## thortveitite (Sc2Si2O7)
AFQMC on the volume (with the RPA's size correction) results
volume from auxiliary-field quantum Monte Carlo: 11.48 Å^3/atom
ΔV/V (AFQMC − DFT): -0.2 %
B0 (AFQMC): 173 GPa
experiment: volume = 11.47 Å³/atom (diffraction)